Laboratory data

[lab-measured] Cs3Y2(NH2)9 (R-3c, hexagonal axes, 192 atoms per cell): unit-cell volume = 2369 Å³
[lab-measured] Ca3CrN3 (Cmcm, 28 atoms per cell, diffraction): unit-cell volume = 440 Å³
[lab-measured] SmMgNi4 (MgCu4Sn type, F-43m, Z = 4): unit-cell volume = 351.4 Å³
[lab-measured] Mg7Si4H2O16 (Pmma, 58 atoms per cell, diffraction): unit-cell volume = 538.4 Å³
[lab-measured] AgPH6C6N4F6 (P-1, 24 atoms per cell, 298 K, diffraction): unit-cell volume = 271.6 Å³
[lab-measured] TlPbI3 (Cmcm, Z = 4, diffraction): unit-cell volume = 816.3 Å³
[lab-measured] Ca2SiH2O5 (Pbca, 80 atoms per cell, diffraction): unit-cell volume = 928.8 Å³
[lab-measured] Mg(FeGe)6 (P6/mmm, Z = 1): unit-cell volume = 178.9 Å³
[lab-measured] CaHgH16Br4O8 (Cmce, 240 atoms per cell, diffraction): unit-cell volume = 2221 Å³
[lab-measured] Nb3Bi (A15, Pm-3n, 8 atoms per cell): unit-cell volume = 150.6 Å³
[lab-measured] TiBO3 (R-3c, hexagonal axes, 30 atoms per cell, diffraction): unit-cell volume = 282.6 Å³
[lab-measured] ZrSbPd (Pnma, Z = 4, diffraction): unit-cell volume = 230 Å³
[lab-measured] EuMg2Bi2 (trigonal CaAl2Si2 type, P-3m1, 5 atoms per cell, diffraction): unit-cell volume = 155.2 Å³
[lab-measured] Fe5Si3 (P63/mcm, Z = 2, diffraction): unit-cell volume = 185.3 Å³
[lab-measured] In3Pd2 (P-3m1, 5 atoms per cell): unit-cell volume = 98.19 Å³
[lab-measured] AgInSe2 (chalcopyrite, I-42d, Z = 4, 298 K): unit-cell volume = 435.3 Å³
[lab-measured] Co3In2S2 (R-3m, hexagonal axes, Z = 3, 295 K, powder neutron diffraction): unit-cell volume = 334.7 Å³
[lab-measured] Sc7CBr12 (R3, hexagonal axes, 60 atoms per cell): unit-cell volume = 1480 Å³
[lab-measured] BN (cubic, F-43m, Z = 4): unit-cell volume = 46.66 Å³
[lab-measured] Sr2CuClO2 (P3121, 18 atoms per cell, diffraction): unit-cell volume = 384.1 Å³
[lab-measured] Dy3Ni7B2 (P63/mmc, Z = 2, diffraction): unit-cell volume = 320 Å³
[lab-measured] PrGa2 (C32, P6/mmm, Z = 1): unit-cell volume = 68.11 Å³
[lab-measured] Pb (fcc (A1), Fm-3m, 4 atoms per cell, 293 K, 99.999% purity, X-ray diffraction): unit-cell volume = 121.3 Å³
[lab-measured] MnO (Fm-3m, Z = 4, diffraction): unit-cell volume = 87.81 Å³
[lab-measured] MoPbSeO6 (P-1, 36 atoms per cell, 200 K, diffraction): unit-cell volume = 523.1 Å³
[lab-measured] KPH3O3F (P21/c, 36 atoms per cell, diffraction): unit-cell volume = 457.2 Å³
[lab-measured] PdS (P42/m, Z = 8, diffraction): unit-cell volume = 273.1 Å³
[lab-measured] CaB2H10O9 (P-1, 44 atoms per cell, diffraction): unit-cell volume = 354.9 Å³
[lab-measured] KB11C2ONH13 (C2/m, 116 atoms per cell, 173 K, diffraction): unit-cell volume = 1151 Å³
[lab-measured] K2AlH2OF5 (Cmcm, Z = 4, diffraction): unit-cell volume = 559.2 Å³
[lab-measured] RbNa2AuO2 (Pnnm, Z = 2, diffraction): unit-cell volume = 226.8 Å³
[lab-measured] Cr3Si (Pm-3n, Z = 2): unit-cell volume = 94.82 Å³